According to r2SCAN+rVV10, C12H10CdN6O3 (space group P-1) has a distance between the nearest oxygen and hydrogen atoms of 0.99 angstrom, a distance between the nearest carbon and hydrogen atoms of 1.08 angstrom, a distance between the nearest carbon and oxygen atoms of 1.26 angstrom, a shortest N–N bond length of 1.32 angstrom, a distance between the nearest carbon and nitrogen atoms of 1.33 angstrom and a distance between the nearest cadmium and nitrogen atoms of 2.30 angstrom. At the DFT (r2SCAN) level, the (0001) surface plane of AlRu3Sc4 (space group R-3m) (terminated by Al over Sc and, on the other side, terminated by Sc over Ru) shows an average surface formation energy of 1.81 J m-2 and a mean surface stress (fxx + fyy)/2 (tension positive) of 1.3 N/m. At the a learned potential level, Be4CCaN2 (space group R-3m) shows an energy above this phase of the lowest-lying other polymorph found by crystal structure prediction (both optimised with a machine-learned force field) of -32 meV atom⁻¹. According to DFT (r2SCAN), Ca2Ni7P4 (space group Pmn21) has a mean interband contribution to Im ε between 800 and 2500 nm of 37.5, a volume-normalized absorption cross-section of a small spherical particle in water, averaged over λ = 700–1350 nm of 6.0 μm² per μm³ and a volume-normalized absorption cross-section of a small spherical particle in water, averaged over λ = 400–700 nm of 22.6 μm² per μm³. At the r2SCAN with HSE06 band edges level, Zr on the La site in La2MgNiO6 (space group R-3) (remark: further charges may be stable) shows a N_unpaired (q = +1) of 0.00 and a N_unpaired (q = 0) of 1. At the DFT (r2SCAN) level, Co2Sc3 (space group P-3m1) shows a real permittivity ε′ at 633 nm of 3.3 and an Im(ε) at 633 nm of 21. At the DFT (r2SCAN) level, SrZn6Ga4 (space group P-6m2) shows a Sr 4d partial density of states at the Fermi level per eV per Sr atom of 0.20, a Zn 3d partial density of states at the Fermi level per eV per Zn atom of 0.010, a Ga 4s partial density of states at the Fermi level per eV per Ga atom of 0.045 and a Ga 4p partial density of states at the Fermi level per eV per Ga atom of 0.35. According to r2SCAN+rVV10, a ZrRu (100)/KLaO2 (10-14) stack (remark: this method failed a lab check: work of separation) has a work of interfacial separation of 1.24 J m-2. According to DFT (r2SCAN), CeScSi (space group I4/mmm) has a real permittivity ε′ at 633 nm of 3.0 and an Im(ε) at 633 nm of 18. At the DFT (r2SCAN) level, amorphous Ca55Mg45 (remark: a learned potential made the glass) shows a harmonic specific heat at 100 K of 0.549 kJ/(kg K), a harmonic specific heat at 150 K of 0.649 kJ/(kg K), a harmonic specific heat at 200 K of 0.692 kJ/(kg K), a harmonic specific heat at 250 K of 0.714 kJ/(kg K), a harmonic specific heat at 300 K of 0.726 kJ/(kg K) and a harmonic specific heat at 400 K of 0.739 kJ/(kg K). At the PBEsol+DMFT level, InNiRuSc (space group F-43m) shows a maximum long-time d-shell magnetic moment in the paramagnetic phase of 0.063 μ_B, a largest instantaneous d-shell magnetic moment of 1.421 μ_B and a mass enhancement m*/m of 1.223. At the DFT (r2SCAN) level, B4GeO7 (space group Pmn21) (at 600 K) shows a phonon frequency below which 50% of the heat is carried of 93 cm⁻¹ and a phonon frequency below which 90% of the heat is carried of 547 cm⁻¹. At the optPBE-vdW level, Y3MnAl3Sn2 (space group P-62m) shows a magnetic moment per atom of 0.18 μB per atom. At the r2SCAN+rVV10 level, C2In (space group P42/mmc) shows a magnetic moment per atom of 0.00 μB per atom. At the DFT (r2SCAN) level, Au3MgZn3 (space group R-3) shows a 400–700 nm absorption cross section per volume of a sphere in water in the small-particle limit of 13 μm²/μm³ and a 700–1350 nm absorption cross section per volume of a sphere in water in the small-particle limit of 4.1 μm²/μm³. According to rev-vdW-DF2, BaGaSi2Zn (space group I-4m2) has a V/N of 21.5 Å3/atom. According to DFT (r2SCAN), NdMgNi4H7 (space group F-43m) has a reflectance trough wavelength of 520 nm and a reflectance at the local minimum of the reflection spectrum of 28 %. According to hybrid DFT (HSE06), LaO6ScW (space group P312) (on the lattice of LaAlWO6) has a nearest-neighbor distance averaged over all atoms of 1.961 angstrom and an average Sc-site bond length (6 nearest neighbors) of 2.024 angstrom. At the r2SCAN+rVV10 shifted to the HSE06 gap level, As2Br3Ca6P (space group C2/m) shows a calculated blueshift of the absorption onset from the bandgap of 0.22 eV, a direct optical absorption onset E_onset at 10 μm⁻¹ of 2.70 eV, a coefficient of direct absorption for 589 nm light of 0.00 per μm and an ideal solar cell efficiency for a 0.5 μm thick absorber with direct absorption only of 12.8 %. At the r2SCAN+rVV10 level, a Co2Al9 (101)/CaMg2As2 (0001) stack (remark: this method failed a lab check: work of separation) shows a work of interfacial separation of 1.34 J m-2. At the DFT (r2SCAN) level, Sr2CeO4 (distrontium cerate) (space group Pbam) shows a compression modulus of 103 GPa. At the HISS level, Fe2Ni9Pb (space group P4/mmm) shows a calculated band gap Eg of 0.00 eV. According to r2SCAN+rVV10, GaMnSe3 (space group Cmc21) has a compression modulus of 37 GPa. According to DFT (r2SCAN), CrPd6Sc (space group P4/mmm) has an average volume of scandium atoms by Bader partitioning of 9.8 Å^3, an average volume of chromium atoms by Bader partitioning of 10.9 Å^3 and an average volume of palladium atoms by Bader partitioning of 16.9 Å^3. At the DFT (r2SCAN) level, Ge2LaYZn2 (space group P63/mmc) shows a ΔHf of -0.77 eV/atom. According to DFT (r2SCAN), GeLaPd (space group P-6m2) has a real permittivity ε′ at 633 nm of -0.94 and an Im(ε) at 633 nm of 11. According to DFT (r2SCAN), CoFeRh2 (space group I-4m2) has a magnetic moment at the Fe site of 3.26 μ_B and a magnetic moment at the Co site of 2.20 μ_B. At the r2SCAN+rVV10 level, Br8Cu2HfTl (space group P-1) shows a magnetic moment per atom of 0.00 μB per atom. According to hybrid DFT (HSE06), Si on Ge's site next to Sn on Ge's site in diamond-cubic Ge (space group Fd-3m) has a M_tot (q = 0) of 0 μ_B. According to DFT (r2SCAN), Mg2PtZn (space group Cmcm) has a R(450 nm) of 63 %, a R(550 nm) of 69 %, a R(633 nm) of 66 % and a R(650 nm) of 66 %. According to DFT (r2SCAN), type-I clathrate tin (space group Pm-3n) has a V/N of 39.8 Å3/atom. In the lab, Sn (I41/amd) shows a volume of 27.06 Å³/atom (298 K, diffraction). At the rVV10 level, C8H20Cu2I2N4S4 (space group P-1) shows a V/N of 12.2 Å3/atom. Experimentally, it has a volume of 12.75 Å³/atom (296 K, diffraction).